Calculated properties

- L12 MnNi3 in Pm-3m, +2% uniaxial strain along [110]: PBEsol cell volume per atom 11 Å3/atom; vs expt.: unstrained MnNi3 (Pm-3m): volume = 11.60 Å³/atom (diffraction)
- Zr4Ag in I4/mmm: r2SCAN cell volume per atom 22 Å3/atom
- yttrium lutetium oxide (Y3LuO) in Pm-3m: OFR2 cell volume per atom 23 Å3/atom
- zirconium tin oxide (ZrSnO4) in I41/a: rigid-ion Morse (force field) cell volume per atom 11 Å3/atom